Simulation summary

| Compound | Symmetry | Case | Functional | Remark | Result | experiment |
|---|---|---|---|---|---|---|
| SrS2O6 | R3 | - | r2SCAN+rVV10 shifted to the HSE06 gap | - | optical absorption edge at 1 μm⁻¹ (direct transitions only) 7.24 eV; computed absorption onset energy minus bandgap 0.31 eV; optical absorption edge at 10 μm⁻¹ (direct transitions only) 7.36 eV; α at 589 nm (direct transitions only) 0.00 per μm; ideal solar cell efficiency for a 0.5 μm thick absorber with direct absorption only 0.0 % | - |
| Sb2AsSe2 | C2/m | at 600 K | r2SCAN+rVV10 | - | median mean free path of heat-carrying phonons 11 nm; median speed of heat-carrying phonons 1.7 km s⁻¹; median phonon lifetime (heat-carrying modes) 6.6 ps | - |
| SiO2 | P21/c | - | DFT-r2SCAN | - | vib. free energy (50 K) 105 meV/atom; vib. free energy (100 K) 104 meV/atom; vib. free energy (200 K) 97 meV/atom; vib. free energy (298 K) 84 meV/atom; vib. free energy (600 K) 18 meV/atom; vib. free energy (1000 K) -119 meV/atom | - |
| Ti3Rb3P7S25 | P63 | - | r2SCAN+rVV10 | - | convex hull distance ΔE_hull 0.0 meV/atom; cohesive energy Ec 3.93 eV atom⁻¹; D_calc 2.38 g/cm3 | - |
| Sn2CoCa | P4/nmm | at 6 GPa | BEEF-vdW | - | density of electronic states g(E) within roughly 0.2 eV on either side of the Fermi level 0.751 states/eV per atom | - |
| beta-Sr2SiO4 | P21/c | lithium substituting for strontium (Li_Sr), site 4e at 0.31 0.16 0.08 | DD-RSH-CAM | further charges may be stable | ZPL energy for electron capture by the 0 charge state 6.03 eV; lattice relaxation energy for electron capture by the 0 charge state 1.72 eV; average vibrational quantum for electron capture by a centre of charge 0 67 meV; Huang–Rhys factor (lower bound) for electron capture in the 0 charge state 25.8; classical barrier for nonradiative electron capture in the 0 charge state 2.71 eV; emission peak energy for radiative electron capture in charge state 0 4.31 eV | - |
| CsMgAcF6 | Imma | - | DFT-r2SCAN | - | number of 2p electrons per fluorine atom in filled states 5.7; F 2p-band center vs. VBM (occupied states) -1.19 eV | - |
| InPb2Br5 | P21/c | - | r2SCAN+rVV10 | - | number of 6s electrons per lead atom in filled states 2.0; Pb 6s-band center vs. VBM (occupied states) -6.94 eV; number of 6p electrons per lead atom in filled states 1.4; number of 5s electrons per indium atom in filled states 1.9; In 5s-band center vs. VBM (occupied states) -2.14 eV; number of 5p electrons per indium atom in filled states 0.8 | - |
| HfMg2O4 | C2/m | - | DFT-r2SCAN | - | cohesive energy Ec including the spin-orbit interaction 6.21 eV atom⁻¹ | - |
| BaBr2O6 | C2/c | - | DFT-r2SCAN | - | bulk modulus B0 22 GPa | - |
| RbGdS2 | R-3m | - | DFT-HSE06 | - | computed min. direct gap 3.32 eV | RbGdS2 (R-3m): band gap = 3.86 eV (doped, band edge in photoluminescence excitation) |
| sulvanite NbCu3Se4 | P-43m | - | DFT-r2SCAN | - | one-dimensional r.m.s. amplitude of vibration of copper atoms at 298 K 0.119 Å; one-dimensional r.m.s. amplitude of vibration of niobium atoms at 298 K 0.080 Å; one-dimensional r.m.s. amplitude of vibration of selenium atoms at 298 K 0.100 Å | - |
| Cu2SiS3 | Imm2 | n-type carriers | r2SCAN with spin–orbit coupling | The undoped crystal's own electrons and holes change the coefficient by 10 μV/K or more up to 10¹⁹ per cm³ at 600 K and up to 10²⁰ at 900 K, and the second set's often at heavier doping and lower temperature too. Those values hang on the gap, and on giving electrons and holes the same relaxation time. r2SCAN usually makes a gap too narrow. HSE06 gives these bands a gap of 1.14 eV | thermopower S with 1e+18 carriers/cm³ at 300 K -505 μV K⁻¹; thermopower S with 1e+19 carriers/cm³ at 300 K -309 μV K⁻¹; thermopower S with 1e+20 carriers/cm³ at 300 K -128 μV K⁻¹; thermopower S with 1e+21 carriers/cm³ at 300 K -44 μV K⁻¹ | - |
| Pd5ZrSc4 | P4/mmm | - | DFT-r2SCAN | - | closest Sc–Pd contact distance 2.82 Å; closest Zr–Pd contact distance 2.93 Å | - |
| two-layer pseudowollastonite (CaSiO3) | C2/c | - | DFT-r2SCAN | - | electron Fröhlich coupling constant 2.91; Eb (electron polaron) 174 meV; electron polaron effective mass 0.88 m_0; averaged LO-phonon energy ELO 57 meV | - |
| a-(SiO2)0.901(Al2O3)0.099 | - | - | r2SCAN+rVV10 | a learned potential made the glass; this method failed its lab check; its conductivities tend to be low | Allen–Feldman κ at 100 K 0.464 W/(m K); Allen–Feldman κ at 150 K 0.649 W/(m K); Allen–Feldman κ at 200 K 0.778 W/(m K); Allen–Feldman κ at 250 K 0.872 W/(m K); Allen–Feldman κ at 400 K 1.04 W/(m K); Allen–Feldman κ at 500 K 1.10 W/(m K) | - |
| FeCoPBr | Pmm2 | - | DFT (LDA) | - | density of electronic states g(E) within roughly 0.2 eV on either side of the Fermi level 0.675 states/eV per atom; average electron speed at the Fermi level 2.275 10⁵ m/s | - |
| At3Cl2 | P1 | - | r2SCAN+rVV10 | - | closest At–Cl contact distance 2.52 Å; At–At nearest-neighbor distance 2.95 Å | - |
| Sc2CoGa | Fm-3m | - | DFT-r2SCAN | metallic, and in good metals electrons carry most of the heat | bulk/shear modulus ratio 1.60; compressional wave velocity 5.71 km s⁻¹; shear-wave speed cs 3.34 km s⁻¹; average sound speed v_avg 3.70 km s⁻¹; T_Debye 425 K; κ_min 1.0 W/(m K) | - |
| Cd8Ag15KSi8Se24S8 | P1 | no spin | HSEsol | - | formation energy -0.50 eV atom⁻¹ | - |
| Rb2Zn5As4 | Cmcm | - | DFT-r2SCAN | - | effective electron mass in the a direction 0.14 m_0; c-axis electron effective mass 0.15 m_0; electron mass parallel to the b-axis 0.22 m_0 | - |
| AlSiCN | Pmn21 | temperature: 300 | DFT-r2SCAN | - | max. principal κL (300 K, BTE, r2SCAN) 294.27 W/(m K); κL (avg., isotopically pure, 300 K, r2SCAN-BTE) 262.08 W/(m K); Γ_4ph/Γ_total of heat-carrying phonons at 300 K (r2SCAN, BTE) 1.6 %; Λ50 at 300 K (phonon BTE, r2SCAN) 441.7 nm; a-axis lattice thermal conductivity at 300 K (r2SCAN, phonon BTE) 294.27 W/(m K); lattice thermal conductivity along the b axis at 300 K (BTE, r2SCAN) 237.48 W/(m K) | - |
| AlNb2 | I4/mmm | on the lattice of Nb2In | DFT-r2SCAN | without LO-TO splitting | highest optical phonon frequency at Γ 239 cm^-1 | - |
| tetragonal YOF | P4/nmm | holes | HSE06 with spin–orbit coupling | - | thermopower S with 1e+18 carriers/cm³ at 600 K 833 μV K⁻¹; thermopower S with 1e+19 carriers/cm³ at 600 K 635 μV K⁻¹; thermopower S with 1e+20 carriers/cm³ at 600 K 437 μV K⁻¹; thermopower S with 1e+21 carriers/cm³ at 600 K 239 μV K⁻¹ | - |